Calculated properties

Q: What does DFT (r2SCAN) give for Y2O2Se in P63/mmc?
A: The electron mass m* in the basal (ab) plane is 0.59 m_0 and the electron m* (∥ c) is 0.83 m_0.

Task: estimate the hybrid DFT (HSE06) result for Ca₆Se₃Te₂S in C2/m (remark: doubtful: it includes the strain energy of another functional's geometry).
Answer: E_mix (ref. Ca₂SeTe and Ca₂SeS, both R3̄m) 18.55 meV per atom

Task: estimate the an estimate of Ce³⁺'s light (PBEsol ΔSCF and a learned potential's force constants, scaled to measurement) result for Rb₄Sr₂ZrNbO₇N in Pc (site: Sr1).
Answer: predicted energy of the 5d–4f luminescence of Ce³⁺ 1.95 eV

Q: What does r²SCAN+D4 give for bcc Cs?
A: The atomic volume is 122 Å³/atom.
As measured, Cs (Im-3m) has a volume of 110.45 Å³/atom (5 K, diffraction).